Calculated properties

* KNbCl6 (C2/c, No. 15): r2SCAN+rVV10 distance to the convex hull 0.0 meV per atom, cohesive energy per atom 3.74 eV atom⁻¹, ρ_calc 2.77 g cm⁻³
* LiBiCu2O4 (P4/nmm, No. 129): r2SCAN+U distance to the convex hull 14 meV per atom, ρ_calc 6.72 g cm⁻³, heat of formation with spin-orbit effects included -1.191 eV atom⁻¹
* SrPb5Se6 (C2/m, No. 12): r2SCAN+rVV10 distance to the convex hull 7 meV per atom, cohesive energy per atom 3.76 eV atom⁻¹, ρ_calc 7.56 g cm⁻³, heat of formation with spin-orbit effects included -0.859 eV atom⁻¹
* LaCoH6 (R-3m): r²SCAN distance to the convex hull 0.0 meV per atom, cohesive energy per atom 3.30 eV atom⁻¹, ρ_calc 5.02 g cm⁻³
* AuInCl4 (I-4, No. 82): r2SCAN+rVV10 distance to the convex hull 203 meV per atom, cohesive energy per atom 2.83 eV atom⁻¹, ρ_calc 4.62 g cm⁻³, heat of formation with spin-orbit effects included -0.861 eV atom⁻¹
* TlNbOBr4 (C2, No. 5): r2SCAN+rVV10 distance to the convex hull 0.0 meV per atom, cohesive energy per atom 3.97 eV atom⁻¹, ρ_calc 5.55 g cm⁻³, heat of formation with spin-orbit effects included -1.390 eV atom⁻¹
* GaMoF6 (R-3, No. 148): r2SCAN+U distance to the convex hull 0.0 meV per atom, ρ_calc 4.56 g cm⁻³
* LiCuRuF6 (Pc, No. 7): r²SCAN distance to the convex hull 14 meV per atom, cohesive energy per atom 4.05 eV atom⁻¹, ρ_calc 4.69 g cm⁻³
* Tl2V3Br8 (C2/m, No. 12): r2SCAN+U+rVV10 distance to the convex hull 58 meV per atom, ρ_calc 5.01 g cm⁻³, heat of formation with spin-orbit effects included -1.051 eV atom⁻¹
* CaAg5SbO6 (P-31c, No. 163): r²SCAN distance to the convex hull 0.0 meV per atom, cohesive energy per atom 3.87 eV atom⁻¹, ρ_calc 7.09 g cm⁻³, heat of formation with spin-orbit effects included -1.093 eV atom⁻¹
* Ag2BiF5 (Pnma, No. 62): r²SCAN distance to the convex hull 21 meV per atom, cohesive energy per atom 3.42 eV atom⁻¹, ρ_calc 7.56 g cm⁻³, heat of formation with spin-orbit effects included -1.793 eV atom⁻¹
* Sr4BiAsI2 (P2/m, No. 10): r2SCAN+rVV10 distance to the convex hull 20 meV per atom, cohesive energy per atom 3.61 eV atom⁻¹, ρ_calc 4.87 g cm⁻³, heat of formation with spin-orbit effects included -1.562 eV atom⁻¹
* C3H16Cd2N2O14S3 (P-1, No. 2): r2SCAN+rVV10 distance to the convex hull 69 meV per atom, cohesive energy per atom 4.03 eV atom⁻¹, ρ_calc 2.87 g cm⁻³
* Rb2LiTiSb2 (Ibam, No. 72): r2SCAN+rVV10 distance to the convex hull 0.0 meV per atom, cohesive energy per atom 2.97 eV atom⁻¹, ρ_calc 4.02 g cm⁻³, heat of formation with spin-orbit effects included -0.673 eV atom⁻¹
* Na6W6O19(SeO3)2 (C2): r²SCAN distance to the convex hull 0.0 meV per atom, cohesive energy per atom 5.46 eV atom⁻¹, ρ_calc 5.82 g cm⁻³, heat of formation with spin-orbit effects included -2.108 eV atom⁻¹
* Ba3In2PuO9 (P-3m1, No. 164): r²SCAN distance to the convex hull 0.0 meV per atom, cohesive energy per atom 5.30 eV atom⁻¹, ρ_calc 7.45 g cm⁻³, heat of formation with spin-orbit effects included -2.684 eV atom⁻¹
* NbWO5 (C2/c, No. 15): r2SCAN+U (remark: One compound that might be among its lowest competing phases, W8O21 (from the Materials Project, space group Pbam, with 116 atoms in its primitive cell), went uncalculated, so the energy above the hull may be too low) distance to the convex hull 32 meV per atom
* Cr5(PO4)4 (P-1, No. 2): r2SCAN+U distance to the convex hull 45 meV per atom, ρ_calc 3.55 g cm⁻³
* AmB2O4Cl (P-1, No. 2): r²SCAN distance to the convex hull 16 meV per atom, cohesive energy per atom 6.14 eV atom⁻¹, ρ_calc 5.84 g cm⁻³, heat of formation with spin-orbit effects included -2.743 eV atom⁻¹
* Rb2HfBr2F4 (I4/mmm, No. 139): r2SCAN+rVV10 distance to the convex hull 61 meV per atom, cohesive energy per atom 4.76 eV atom⁻¹, ρ_calc 4.17 g cm⁻³, heat of formation with spin-orbit effects included -3.107 eV atom⁻¹
* K2Ag2HfS4 (C222, No. 21): r2SCAN+rVV10 distance to the convex hull 44 meV per atom, cohesive energy per atom 4.18 eV atom⁻¹, ρ_calc 4.31 g cm⁻³, heat of formation with spin-orbit effects included -1.160 eV atom⁻¹
* Cs8Bi2S (Immm, No. 71): r2SCAN+rVV10 distance to the convex hull 22 meV per atom, cohesive energy per atom 2.03 eV atom⁻¹, ρ_calc 4.73 g cm⁻³, heat of formation with spin-orbit effects included -0.713 eV atom⁻¹
* Rb3BaBi(P2O7)2 (P21): r²SCAN distance to the convex hull 0.0 meV per atom, cohesive energy per atom 5.10 eV atom⁻¹, ρ_calc 4.08 g cm⁻³, heat of formation with spin-orbit effects included -2.471 eV atom⁻¹
* Rb2ScSi4O10F (I4/m, No. 87): r²SCAN distance to the convex hull 0.0 meV per atom, cohesive energy per atom 6.09 eV atom⁻¹, ρ_calc 3.17 g cm⁻³
* RaWO4 (I41/a, No. 88): r²SCAN distance to the convex hull 0.0 meV per atom, cohesive energy per atom 6.29 eV atom⁻¹, ρ_calc 7.29 g cm⁻³, heat of formation with spin-orbit effects included -2.815 eV atom⁻¹
* CrPuO3 (Pnma, No. 62): r²SCAN distance to the convex hull 0.0 meV per atom, cohesive energy per atom 6.05 eV atom⁻¹, ρ_calc 10.02 g cm⁻³, heat of formation with spin-orbit effects included -2.974 eV atom⁻¹ [measured: density 9.727 g/cm³ (perovskite, from unit-cell volume)]
* AgHgRhF6 (P-31c, No. 163): r²SCAN distance to the convex hull 15 meV per atom, cohesive energy per atom 3.16 eV atom⁻¹, ρ_calc 6.58 g cm⁻³, heat of formation with spin-orbit effects included -1.595 eV atom⁻¹
* LiNiScF6 (P42nm): r2SCAN+U distance to the convex hull 9 meV per atom, ρ_calc 3.63 g cm⁻³
* KHoSiS4 (P21, No. 4): r²SCAN (remark: 4f levels left out) distance to the convex hull 0.0 meV per atom, ρ_calc 3.47 g cm⁻³
* CuZnPtO4 (Imma, No. 74): r2SCAN+U distance to the convex hull 0.0 meV per atom, ρ_calc 8.30 g cm⁻³, heat of formation with spin-orbit effects included -1.071 eV atom⁻¹
* AlV3O9 (C2/c, No. 15): r²SCAN distance to the convex hull 7 meV per atom, cohesive energy per atom 5.97 eV atom⁻¹, ρ_calc 2.84 g cm⁻³
* TbBr2Cl (C2/m, No. 12): r2SCAN+rVV10 (remark: 4f levels left out) distance to the convex hull 31 meV per atom, ρ_calc 4.37 g cm⁻³